Simulation summary

Crystal & Space group & System & Theory & Remark & Result & experiment \\
\hline
TlGdTe2 & R-3m & T/K = 300 & r²SCAN+rVV10 & - & phonon thermal conductivity along the a axis 1.4 W/(m·K); κ_L,b 1.4 W/(m·K); c-axis phonon thermal conductivity k_ph 1.2 W/(m·K) & thermal conductivity 0.5 W/(m K) (298 K), thermal conductivity 0.3 W/(m K) (α-NaFeO2 type, lattice part) \\
Ba3Sc2O6 & I4/mmm & holes & HSE06 with spin–orbit coupling & - & maximum S²σ/τ at room temperature for abs(S) ≥ 100 μV/K 7.2 ×10¹⁰ W/(m K² s) & - \\
Sc6NiZn5 & Cmmm & - & r2SCAN & - & L* 73; a* 0.00; colour coordinate b* 0.00; chroma in the CIE L*a*b* colour space 0.00 & - \\
TiW & P21/m & - & r2SCAN & - & elastic tensor component C11 275 GPa; elastic tensor component C12 138 GPa; elastic tensor component C13 160 GPa; elastic tensor component C22 273 GPa; elastic tensor component C33 262 GPa & - \\
CuCd2InS4(110) surface & I-42m & - & r2SCAN & - & surface energy σ 0.5 J/m2 & - \\
MnTi2Te4 & C2/m & - & r²SCAN with spin–orbit coupling & - & Ti orbital moment for magnetization along the b axis -0.004 μ_B & - \\
Pt9Al2In & P-3m1 & - & PBEsol & - & min. optical phonon freq. at Γ (imag. as negative) 38.09 1/cm & - \\
non-crystalline SiCaPAlOx (Si:Ca:P:Al = 59:18:17:6) & - & - & r²SCAN+rVV10 & a learned potential made the glass; this method failed its lab check; its conductivities tend to be low & thermal conductivity (Allen-Feldman, 300 K) 0.780 W/(m·K); D_th at room temperature 0.426 mm²/s & - \\
La8PdGa2 & C2/m & - & r2SCAN & - & elastic tensor component C46 1.6 GPa & - \\
Pt2Sb & Aea2 & - & r2SCAN & - & density of states at the Fermi level with spin-orbit coupling 0.47 per eV per atom & - \\
Y8CoAu2 & C2/m & - & r2SCAN & - & elastic tensor component C11 88.4 GPa; elastic tensor component C12 34.0 GPa; elastic tensor component C13 43.5 GPa; elastic tensor component C22 96.0 GPa; elastic tensor component C23 38.0 GPa; elastic tensor component C33 89.2 GPa & - \\
Sr2YFe3O8 & P4/mmm & - & r²SCAN+U & - & volume per atom 12 Å3/atom & volume 12.52 Å³/atom (diffraction) \\
Cs3MnO3 & P-1 & - & r²SCAN+U & - & rigidity modulus 12.3 GPa; E 32.5 GPa; transverse contraction ratio 0.32; ρ_calc 5.02 g/cm3; inverse volume compressibility 27.3 GPa; universal anisotropy index (5G_V/G_R + K_V/K_R − 6) 2.0 & - \\
SrCaNi8Sn4 & I422 & - & r2SCAN & - & free-carrier plasma energy without interband screening 3.33 eV; lowest unscreened intraband plasma energy over electric-field directions 3.00 eV; lowest plasmon excitation energy 13.55 eV; localised surface plasmon Q factor (−ε_1/ε_2) for 633 nm light 0.13; solar absorptivity of the opaque material 45 %; luminous transmittance of a 10 nm thick film 42 % & - \\
Y4MnN5 & C2/m & - & r2SCAN & - & volume per atom 13 Å3/atom & - \\
MnNH·NH3 & P21/c & - & r²SCAN+rVV10 & - & bulk modulus K 22 GPa & - \\
TiC/ZnTe(110) Schottky junction & - & - & r²SCAN with HSE06 band edges & this method failed a lab check: a barrier's change between two contacts on one III–V crystal; this method failed a lab check: a barrier's change between two nitrides or other such compounds on Si or Ge & Schottky barrier to the conduction band 0.76 eV; Schottky barrier to the valence band 1.20 eV & - \\
BiU3O4 & P4/mmm & - & r²SCAN+U & - & free-carrier plasma energy without interband screening 2.25 eV; lowest plasmon excitation energy 15.31 eV; solar absorptivity of the opaque material 67 %; luminous transmittance of a 10 nm thick film 62 %; interband ε_2 averaged over 800–2500 nm 11 & - \\
C22H28F2O9 & C2 & - & r²SCAN+rVV10 & - & convex hull distance ΔE_hull 217 meV/atom; cohesive energy 4.72 eV atom⁻¹; ρ_calc 1.45 g/cm3 & - \\
Ba5Au2N2 & C2/m & - & r²SCAN+rVV10 & - & reflectivity (450 nm) 28 %; reflectivity (550 nm) 30 %; reflectivity (633 nm) 35 %; reflectivity (650 nm) 35 % & - \\
PtZn7 & Fm-3m & Ga replacing Pt, 1-in-4 replacement & HSE06 & - & DOS within ~0.4 eV of E_F 0.267 states/eV per atom & - \\
C15 NpFe2 & - & neptunium-237 Mössbauer spectra & r2SCAN & - & isomer shift at Np nuclei (NpAl2 standard) -25 mm/s; neptunium nuclear quadrupole coupling e²Qq 0.00 mm/s & - \\
ScHfPd6 & P63/mmc & - & r²SCAN, for the best-conducting or the mean polarisation & above a zero of ε1 at 1.06 eV that is too damped to count & lowest plasmon excitation energy (polarization-averaged or polarized along the best-conducting direction) 9.35 eV & - \\
double perovskite Ca3WO6(001) on orthorhombic CaH2(001), coincidence cell 2 & - & - & r²SCAN+rVV10 & - & work of separation 1.13 J/m2; shortest interatomic distance across the interface 1.91 Å; dipole potential step across the interface 0.512 eV & - \\